Simulation summary

[r2SCAN meta-GGA] Sn₄CuNi (P4/mmm, no. 123): energy above hull = 69 meV/atom, cohesive energy = 3.61 eV/atom, states at Fermi level = 0.36 per eV per atom, unenhanced Sommerfeld coefficient = 5.10 mJ/(mol K²), density = 7.84 g/cm³, formation energy with spin-orbit coupling = -0.007 eV/atom
[PBEsol+DMFT] TiTaNbC3 (P-3m1): electronic heat capacity coefficient γ = 4.764 mJ/(mol K²)
[r2SCAN meta-GGA] Ga₃Ni₁₂Fe (P4/mmm, no. 123): energy above hull = 0.0 meV/atom, cohesive energy = 4.56 eV/atom, states at Fermi level = 0.49 per eV per atom, unenhanced Sommerfeld coefficient = 18.4 mJ/(mol K²), density = 9.13 g/cm³
[r2SCAN meta-GGA] PdYBC (P4/nmm, no. 129): energy above hull = 52 meV/atom, cohesive energy = 6.13 eV/atom, states at Fermi level = 0.19 per eV per atom, unenhanced Sommerfeld coefficient = 1.80 mJ/(mol K²), density = 6.67 g/cm³
[r2SCAN+rVV10] SrBa₃Sb₃ (P2₁3, no. 198): energy above hull = 44 meV/atom, cohesive energy = 3.69 eV/atom, states at Fermi level = 1.02 per eV per atom, unenhanced Sommerfeld coefficient = 16.87 mJ/(mol K²), density = 5.22 g/cm³, formation energy with spin-orbit coupling = -1.269 eV/atom
[r2SCAN meta-GGA] PdBr₃F (C2/m, no. 12): energy above hull = 76 meV/atom, cohesive energy = 2.31 eV/atom, states at Fermi level = 0.21 per eV per atom, unenhanced Sommerfeld coefficient = 2.50 mJ/(mol K²), density = 5.16 g/cm³
[PBEsol+DMFT] WRu3O8 (Immm): electronic heat capacity coefficient γ = 22.93 mJ/(mol K²)
[r2SCAN meta-GGA] AuZn with Pd substituted for 5 of the 10 Au atoms and Ga for 2 of the 10 Zn atoms: volume change on forming from the elements = -5.55 %, heat of formation = -0.4003 eV/atom, energy above competing phases = 0.0235 eV/atom
[r2SCAN meta-GGA] Ti₃RhTe₆ (R-3, no. 148): energy above hull = 37 meV/atom, cohesive energy = 4.06 eV/atom, states at Fermi level = 0.55 per eV per atom, unenhanced Sommerfeld coefficient = 12.9 mJ/(mol K²), density = 6.87 g/cm³, formation energy with spin-orbit coupling = -0.744 eV/atom
[r2SCAN meta-GGA] AgRhY₄ (F-43m, no. 216): energy above hull = 3 meV/atom, cohesive energy = 4.58 eV/atom, states at Fermi level = 0.85 per eV per atom, unenhanced Sommerfeld coefficient = 12.06 mJ/(mol K²), density = 6.12 g/cm³
[r2SCAN meta-GGA] RuZnTeO₆ (P4₂nm, no. 102): vibrational entropy (50 K) = 6.3 J/(mol K), vibrational entropy (100 K) = 30.6 J/(mol K), vibrational entropy (200 K) = 94.5 J/(mol K), vibrational entropy (298 K) = 153.9 J/(mol K), vibrational entropy (600 K) = 286.2 J/(mol K), vibrational entropy (1000 K) = 394.2 J/(mol K)
[PBEsol+DMFT] Cu₃NiPt₄ (P4/mmm, no. 123), -1.5% uniaxial strain along [100]: electronic heat capacity coefficient γ = 35.088 mJ/(mol K²)
[r2SCAN meta-GGA] GeVS₂ (P6₃/mmc, no. 194): energy above hull = 176 meV/atom, cohesive energy = 4.30 eV/atom, states at Fermi level = 0.31 per eV per atom, unenhanced Sommerfeld coefficient = 2.88 mJ/(mol K²), density = 4.45 g/cm³
[PBEsol+DMFT] Ti8Co7Ir (I4/mmm), at 12 GPa: electronic heat capacity coefficient γ = 75.09 mJ/(mol K²)
[r2SCAN meta-GGA] LiBC (P63/mmc): vibrational entropy (50 K) = 0.3 J/(mol K), vibrational entropy (100 K) = 1.8 J/(mol K), vibrational entropy (200 K) = 12.3 J/(mol K), vibrational entropy (298 K) = 24.9 J/(mol K), vibrational entropy (600 K) = 60.3 J/(mol K), vibrational entropy (1000 K) = 93.6 J/(mol K)
[r2SCAN meta-GGA] CaCu8Zn3 (P3m1): energy above hull = 107 meV/atom, cohesive energy = 3.16 eV/atom, states at Fermi level = 0.32 per eV per atom, unenhanced Sommerfeld coefficient = 9.0 mJ/(mol K²), density = 7.49 g/cm³
[PET-MAD, harmonic, on a structure that the potential relaxed and DFT didn't] GeNb₂O₇ (Pnma, no. 62): ratio of the lowest phonon gap's upper edge to its lower (1 if there is no gap) by a learned potential = 1.02, zero-point energy by a learned potential = 71.7 meV per atom, vibrational entropy at 298 K by a learned potential = 186 J/(mol K)
[r2SCAN meta-GGA] NiTaP₈ (P-31c, no. 163): cohesive energy = 4.30 eV/atom, states at Fermi level = 0.38 per eV per atom, unenhanced Sommerfeld coefficient = 8.9 mJ/(mol K²), density = 5.32 g/cm³, formation energy with spin-orbit coupling = -0.328 eV/atom
[r2SCAN+rVV10] Li₂CsCl₃ (Pbcn, no. 60): isochoric heat capacity (50 K) = 56.4 J/(mol K), isochoric heat capacity (100 K) = 89.4 J/(mol K), isochoric heat capacity (200 K) = 123.0 J/(mol K), isochoric heat capacity (298 K) = 135.6 J/(mol K), isochoric heat capacity (600 K) = 145.8 J/(mol K), isochoric heat capacity (1000 K) = 148.2 J/(mol K)
[PBEsol+DMFT] Co5Si (Cmmm): electronic heat capacity coefficient γ = 46.422 mJ/(mol K²)
[PBEsol+DMFT] Co7Ni2 (P-31m), (0001) surface, 12.0 Å film: electronic heat capacity coefficient γ = 180.72 mJ/(mol K²)
[r2SCAN meta-GGA] Cu₃Pt₁₂Ni (P4/mmm, no. 123): energy above hull = 5 meV/atom, cohesive energy = 5.41 eV/atom, states at Fermi level = 0.81 per eV per atom, unenhanced Sommerfeld coefficient = 30.6 mJ/(mol K²), density = 18.68 g/cm³, formation energy with spin-orbit coupling = -0.112 eV/atom
[r2SCAN meta-GGA] Ga₃Zn₄Y (P4/mmm, no. 123): energy above hull = 21 meV/atom, cohesive energy = 2.63 eV/atom, states at Fermi level = 0.20 per eV per atom, unenhanced Sommerfeld coefficient = 3.84 mJ/(mol K²), density = 6.60 g/cm³
[r2SCAN+U+rVV10] FeBrCl₅ (C2, no. 5): energy above hull = 148 meV/atom, states at Fermi level = 0.17 per eV per atom, unenhanced Sommerfeld coefficient = 2.80 mJ/(mol K²), density = 2.77 g/cm³
[r2SCAN meta-GGA] OsZrAs (P-62m, no. 189): energy above hull = 171 meV/atom, cohesive energy = 6.28 eV/atom, states at Fermi level = 0.70 per eV per atom, unenhanced Sommerfeld coefficient = 4.95 mJ/(mol K²), density = 11.93 g/cm³, formation energy with spin-orbit coupling = -0.704 eV/atom
[PBEsol+DMFT] NiPt₇ (Fm-3m, no. 225), -1% uniaxial strain along [111]: electronic heat capacity coefficient γ = 32.848 mJ/(mol K²)
[r2SCAN meta-GGA] Co₄Hf₃As₄ (Pm, no. 6): energy above hull = 78 meV/atom, cohesive energy = 5.13 eV/atom, states at Fermi level = 0.35 per eV per atom, unenhanced Sommerfeld coefficient = 9.0 mJ/(mol K²), density = 10.35 g/cm³, formation energy with spin-orbit coupling = -0.629 eV/atom
[r2SCAN+rVV10] a-Ge₂₀As₄₀Te₄₀ (remark: a learned potential made the glass): vibrational entropy at 300 K = 5.18 k_B per atom, zero-point energy = 24.0 meV/atom
[r2SCAN meta-GGA] Ga₄V₃Hf₂ (P2₁/c, no. 14): energy above hull = 0.0 meV/atom, cohesive energy = 4.68 eV/atom, states at Fermi level = 0.30 per eV per atom, unenhanced Sommerfeld coefficient = 6.48 mJ/(mol K²), density = 9.00 g/cm³, formation energy with spin-orbit coupling = -0.449 eV/atom
[r2SCAN meta-GGA] Y3Ni2PdAl3 (P-62m): energy above hull = 41 meV/atom, cohesive energy = 4.73 eV/atom, states at Fermi level = 0.76 per eV per atom, unenhanced Sommerfeld coefficient = 16.20 mJ/(mol K²), density = 5.63 g/cm³
[r2SCAN+U] WCoCa₂O₆ (P2₁/c, no. 14): volume at 300 K = 11.80 Å³/atom, density at 300 K = 5.89 g/cm³, static bulk modulus = 156 GPa, bulk modulus at 0 K = 151 GPa, bulk modulus at 300 K = 148 GPa, heat capacity at constant pressure at 300 K = 199 J/(mol K); vs measured: volume = 11.67 Å³/atom (diffraction)
[r2SCAN meta-GGA] TiBi₂CaO₆ (R3, no. 146): isochoric heat capacity (50 K) = 45 J/(mol K), isochoric heat capacity (100 K) = 96 J/(mol K), isochoric heat capacity (200 K) = 170 J/(mol K), isochoric heat capacity (298 K) = 204 J/(mol K), isochoric heat capacity (600 K) = 236 J/(mol K), isochoric heat capacity (1000 K) = 244 J/(mol K)